CaNi4Au8 (No. 139) | r²SCAN | energy above hull: 52 meV/atom | cohesive energy: 3.86 eV/atom | states at Fermi level: 0.58 per eV per atom | unenhanced Sommerfeld coefficient: 17.8 mJ/(mol K²) | density: 14.54 g/cm³
monoclinic disilver carbonate (Ag2CO3) | PBEsol | lowest optical phonon at the zone centre (negative if imaginary): 18.52 cm⁻¹ | mean linear thermal expansion coefficient at 300 K: 23.52 10⁻⁶/K | mean Grüneisen parameter at 300 K: 1.429 | heat capacity at constant pressure at 300 K: 109.86 J/(mol K) | entropy at 298.15 K: 160.38 J/(mol K) [expt.: heat capacity 112.26 J/(mol K) (298 K), standard entropy 167 J/(mol K) (298.15 K, evaluated compilation)]
Mg2RhSi (No. 194) | r²SCAN | energy above hull: 0.0 meV/atom | cohesive energy: 3.97 eV/atom | states at Fermi level: 0.19 per eV per atom | unenhanced Sommerfeld coefficient: 1.76 mJ/(mol K²) | density: 4.47 g/cm³
Mn2C (No. 140) | PBEsol+DMFT | electronic heat capacity coefficient γ: 25.926 mJ/(mol K²)
CrCo2Ir (No. 40) | r²SCAN | energy above hull: 103 meV/atom | cohesive energy: 5.04 eV/atom | states at Fermi level: 0.62 per eV per atom | unenhanced Sommerfeld coefficient: 5.88 mJ/(mol K²) | density: 12.27 g/cm³ | formation energy with spin-orbit coupling: -0.024 eV/atom
trinickel phosphide (Ni3P), slab model of the (001) surface, ca. 10 Å thick, outermost nickel exchanged for cobalt | PBEsol+DMFT | electronic heat capacity coefficient γ: 16.740 mJ/(mol K²)
α-titanium aluminium carbide 312 | PBEsol+DMFT at 600 K with a fixed double counting, paramagnetic | paramagnet's gap by DMFT: 0.0 eV | mass enhancement by DMFT: 1.11 | electronic heat capacity coefficient γ by DMFT, per formula unit: 4.6 mJ/(mol K²) | largest instantaneous local moment along one axis by DMFT: 1.53 μB | paramagnet's largest lasting local moment along one axis by DMFT: 0.07 μB [expt.: band gap 0 eV (MAX phase, a metal, no gap), Sommerfeld coefficient 4.5 mJ/(mol K²) (MAX phase, low-temperature heat capacity)]
WRu2Ni (No. 123), ε_[001] = +1%, uniaxial | PBEsol+DMFT | electronic heat capacity coefficient γ: 6.768 mJ/(mol K²)
Sc2ZnB6 (Pbam) | r²SCAN | energy above hull: 30 meV/atom | cohesive energy: 5.76 eV/atom | states at Fermi level: 0.19 per eV per atom | unenhanced Sommerfeld coefficient: 3.96 mJ/(mol K²) | density: 4.23 g/cm³
TaRu (No. 123), under biaxial strain of +1% in the (100) plane | PBEsol+DMFT | electronic heat capacity coefficient γ: 5.146 mJ/(mol K²)
CsTbSiS4 (P212121) | r²SCAN+rVV10 | isochoric heat capacity (50 K): 51.8 J/(mol K) | isochoric heat capacity (100 K): 95.9 J/(mol K) | isochoric heat capacity (200 K): 137.9 J/(mol K) | isochoric heat capacity (298 K): 154.0 J/(mol K) | isochoric heat capacity (600 K): 168.7 J/(mol K) | isochoric heat capacity (1000 K): 172.2 J/(mol K)
Al3Te3I (Pnma) | r²SCAN+rVV10 | isochoric heat capacity (50 K): 70.0 J/(mol K) | isochoric heat capacity (100 K): 110.6 J/(mol K) | isochoric heat capacity (200 K): 148.4 J/(mol K) | isochoric heat capacity (298 K): 161.0 J/(mol K) | isochoric heat capacity (600 K): 170.8 J/(mol K) | isochoric heat capacity (1000 K): 173.6 J/(mol K)
amorphous In45Sn40W15 oxide | r²SCAN+rVV10 (remark: a learned potential made the glass) | vibrational entropy at 300 K: 2.53 k_B per atom | zero-point energy: 67.0 meV/atom
Pd2CuSn (Fm-3m) | r²SCAN | energy above hull: 11 meV/atom | cohesive energy: 4.22 eV/atom | states at Fermi level: 0.36 per eV per atom | unenhanced Sommerfeld coefficient: 3.40 mJ/(mol K²) | density: 10.67 g/cm³ | formation energy with spin-orbit coupling: -0.379 eV/atom [expt.: Pd2CuSn (cabriite, Pmmm): density 11.1 g/cm³]
A-site-ordered BaNdMn2O6 | r²SCAN+U | energy above hull: 12 meV/atom | states at Fermi level: 0.09 per eV per atom | unenhanced Sommerfeld coefficient: 2.2 mJ/(mol K²) | density: 6.86 g/cm³ | net moment without 4f moments: 7 μB per formula unit
BiRuSe (No. 14) | r²SCAN | vibrational entropy (50 K): 9.6 J/(mol K) | vibrational entropy (100 K): 33.6 J/(mol K) | vibrational entropy (200 K): 73.8 J/(mol K) | vibrational entropy (298 K): 101.1 J/(mol K) | vibrational entropy (600 K): 151.8 J/(mol K) | vibrational entropy (1000 K): 189.6 J/(mol K)
Sc2CoNi2 (No. 71) | r²SCAN | energy above hull: 85 meV/atom | cohesive energy: 4.76 eV/atom | states at Fermi level: 0.61 per eV per atom | unenhanced Sommerfeld coefficient: 7.25 mJ/(mol K²) | density: 5.80 g/cm³
Na2MnTe3 (No. 12) | r²SCAN+rVV10 | energy above hull: 68 meV/atom | cohesive energy: 2.92 eV/atom | states at Fermi level: 0.21 per eV per atom | unenhanced Sommerfeld coefficient: 3.00 mJ/(mol K²) | density: 4.83 g/cm³ | formation energy with spin-orbit coupling: -0.716 eV/atom
Ru2IrO7 (Pnma) | PET-OMat, harmonic, on a structure that the potential relaxed and DFT didn't | ratio of the lowest phonon gap's upper edge to its lower (1 if there is no gap) by a learned potential: 1.03 | zero-point energy by a learned potential: 72.4 meV per atom | vibrational entropy at 298 K by a learned potential: 166 J/(mol K)
Cu8Au4Ge (No. 25) | r²SCAN | energy above hull: 90 meV/atom | cohesive energy: 3.70 eV/atom | states at Fermi level: 0.31 per eV per atom | unenhanced Sommerfeld coefficient: 9.5 mJ/(mol K²) | density: 12.15 g/cm³ | formation energy with spin-orbit coupling: 0.041 eV/atom
SrCuAs (No. 194) | r²SCAN, harmonic | ratio of the lowest phonon gap's upper edge to its lower (1 if there is no gap) by r2SCAN: 1.04 | zero-point energy by r2SCAN: 24.7 meV per atom | vibrational entropy at 298 K by r2SCAN: 113.7 J/(mol K)
Ta2Ru3VN6 (No. 187), using the Ta2Nb3VN6 cell parameters | PBEsol+DMFT | electronic heat capacity coefficient γ: 27.18 mJ/(mol K²)
NiZn3 (I4/mmm) | PBEsol+DMFT | electronic heat capacity coefficient γ: 2.792 mJ/(mol K²)
La15YMg4 (No. 123) | r²SCAN | energy above hull: 35 meV/atom | cohesive energy: 3.52 eV/atom | states at Fermi level: 1.14 per eV per atom | unenhanced Sommerfeld coefficient: 53.6 mJ/(mol K²) | density: 5.42 g/cm³